Computed values

Q: What does r2SCAN give for orthorhombic LiSr$_2$MnN$_4$ (space group Cmc2$_1$, no. 36)?
A: The crystallographic density D$_x$ is 4.40 g/cm³, the energy above the lowest-energy combination of other phases is 72 meV atom⁻¹ and the cohesion energy is 4.18 eV/atom.

Q: What does r2SCAN+U give for tetragonal KCoMnF$_6$ (space group I$\bar{4}$m2, no. 119)?
A: The calculated E$_g$^dir is 1.46 eV.

Task: estimate the TPSS result for cubic VCoSi (space group F$\bar{4}$3m, no. 216) (+1% biaxial strain in the (001) plane).
Answer: calculated lowest direct bandgap 1.046 eV

Task: estimate the r2SCAN+SOC result for trigonal Ti$_2$CuAl (space group P3m1, no. 156).
Answer: average volume per atom 15.4 A^3/atom

Q: What does r2SCAN+D4 give for monoclinic SiAsH$_6$I (space group Cm, no. 8)?
A: The formation energy from the elements is -0.03 eV/atom.

Q: What does r2SCAN give for cubic TlPtO$_3$ (space group Fd$\bar{3}$m, no. 227)?
A: The crystallographic density D$_x$ is 11.11 g/cm³, the energy above the lowest-energy combination of other phases is 139 meV atom⁻¹ and the cohesion energy is 3.94 eV/atom.

Task: estimate the r2SCAN+U result for orthorhombic potassium hexafluorocobaltate(III) (space group Cmmm, no. 65).
Answer: formation energy from the elements -2.72 eV/atom

Task: estimate the r2SCAN result for monoclinic diindium triselenide (space group Cc, no. 9).
Answer: formation energy from the elements -0.69 eV/atom
In the lab, In2Se3 (hexagonal) shows a formation enthalpy of -326 kJ/mol, or -0.676 eV/atom.

Task: estimate the r2SCAN+rVV10 result for orthorhombic LiTl$_2$Br$_3$ (space group Cmcm, no. 63).
Answer: calculated bandgap 2.96 eV

Q: What does r2SCAN give for orthorhombic USc$_2$Hf$_2$Pt$_5$ (space group Cmcm, no. 63)?
A: The largest atom-resolved magnetic moment is 2.02 μB, the saturation magnetization is 0.00 T, the abs((N_↑ − N_↓)/(N_↑ + N_↓)) at E$_F$ is 0.0 % and the energy of the lowest non-ferromagnetic order relative to the ferromagnetic state is -12 meV per magnetic atom.

Q: What does PBEsol+DMFT at 600 K with a fixed double counting give for CaNi2Pb (space group P4mm) (double counting: fixed, kelvin: 600)?
A: The magnetic-ion character at the poorer band edge in DMFT, set to 0 if gapless or if a wide band determines the gap is 0.0 %.

Task: estimate the HSE06+D3 result for PI3 (space group R3m).
Answer: calculated bandgap 2.21 eV

Q: What does PBEsol give for tetragonal TiNbTaAl$_5$ (space group P4/mmm, no. 123)?
A: The shear modulus (VRH average) is 75.36 GPa, the aggregate Young's modulus Y (VRH) is 189.9 GPa, the elastic tensor component C$_{11}$ is 194.8 GPa, the elastic tensor component C$_{12}$ is 145.9 GPa, the elastic tensor component C$_{13}$ is 69.06 GPa and the elastic tensor component C$_{33}$ is 232.8 GPa.

Task: estimate the r2SCAN+rVV10 result for triclinic TlInP$_2$Se$_6$ (space group P$\bar{1}$, no. 2).
Answer: crystallographic density D$_x$ 5.33 g/cm³, energy above the lowest-energy combination of other phases -8 meV atom⁻¹ and cohesion energy 3.20 eV/atom

Task: estimate the PBEsol result for Ni3Al (space group Fm-3m) (at 12 GPa).
Answer: lowest q = 0 optical phonon frequency ν$_{opt}$ (minus sign if imaginary) 218.4 1/cm

Task: estimate the anisotropic Eliashberg theory in PBEsol result for trigonal Re$_3$B$_2$ (space group P$\bar{3}$m1, no. 164).
Answer: anisotropic Eliashberg T$_c$ 5.1 K

Q: What does PBE give for BaCrSe2 (space group P4/nmm)?
A: The crystallographic density D$_x$ is 5.21 g/cm³, the energy above the lowest-energy combination of other phases is 80 meV atom⁻¹, the cohesion energy is 3.99 eV/atom and the D(E$_F$) is 0.04 per eV per atom.

Q: What does r2SCAN give for monoclinic Pb$_2$Se$_2$VO$_8$Cl (space group P2$_1$, no. 4) (+1.5% shear strain between [010] and [100]) (remark: doubtful)?
A: The directionally averaged hole effective mass (harmonic mean) is 3.648 m0.

Task: estimate the EAM (force field) result for fcc palladium (+1.5% biaxial strain in the (001) plane).
Answer: average volume per atom 14.8 A^3/atom
In the lab, unstrained Pd (Fm-3m) shows a volume of 14.71 Å³/atom (diffraction).

Q: What does PBEsol give for hexagonal La$_2$ThBe$_3$Si$_3$ (space group P6$_3$/mcm, no. 193)?
A: The average volume per atom is 19.3 A^3/atom.

Task: estimate the PET-OMAD-S (machine-learned potential) result for trigonal NiRu$_2$Ga$_3$ (space group P$\bar{3}$m1, no. 164).
Answer: bulk modulus K 196 GPa

Q: What does MACE-MPA-0 (machine-learned potential) give for orthorhombic TaNbCN (space group Pmm2, no. 25)?
A: The bulk modulus K is 316 GPa.

Task: estimate the PBEsol result for tetragonal Pt$_4$ZnGaSi (space group P4/mmm, no. 123).
Answer: crystallographic density D$_x$ 15.15 g/cm³ and D(E$_F$) 0.25 per eV per atom

Task: estimate the r2SCAN, averaged at 300 K result for hexagonal SrIn$_2$P$_2$ (space group P6$_3$/mmc, no. 194).
Answer: average effective mass of holes 0.19 m0

Q: What does r2SCAN give for LaVOTe2 (space group C2/m)?
A: The crystallographic density D$_x$ is 6.64 g/cm³, the energy above the lowest-energy combination of other phases is 58 meV atom⁻¹, the cohesion energy is 5.08 eV/atom and the D(E$_F$) is 0.38 per eV per atom.

Task: estimate the r2SCAN result for CsCl-type HfRu.
Answer: average volume per atom 16.9 A^3/atom
Experiment gives it a volume of 16.90 Å³/atom (diffraction).

Q: What does PBEsol give for cubic PbPdTe (space group P2$_1$3, no. 198)?
A: The ω$_{ln}$ is 8.7 meV and the electron–phonon coupling constant times mean square phonon energy is 43 meV².

Task: estimate the r2SCAN+rVV10 result for tetragonal Li$_2$LaAs$_2$ (space group P4/nmm, no. 129).
Answer: magnetization M 0.00 μB/atom

Task: estimate the revPBE result for trigonal MgZnSSe (space group P3m1, no. 156) (at 3 GPa).
Answer: calculated lowest direct bandgap 1.936 eV

Q: What does PBE+D3(BJ) give for tetragonal BGaP$_2$ (space group P$\bar{4}$m2, no. 115)?
A: The lowest q = 0 optical phonon frequency ν$_{opt}$ (minus sign if imaginary) is 164.1 1/cm.

Q: What does PBEsol, quasi-harmonic to first order give for CeCoSi2 (space group Cmcm)?
A: The average α$_L$ (PBEsol, 300–1000 K) is 10.5 10⁻⁶/K, the direction-averaged linear CTE at room temperature from PBEsol is 9.3 10⁻⁶/K, the PBEsol Grüneisen parameter γ at room temperature is 1.57 and the PBEsol thermal pressure coefficient at room temperature is 3.67 MPa/K.

Q: What does HSE06 give for rhombohedral Cs$_3$Bi$_2$F$_9$ (space group R$\bar{3}$m, no. 166)?
A: The calculated bandgap is 4.11 eV.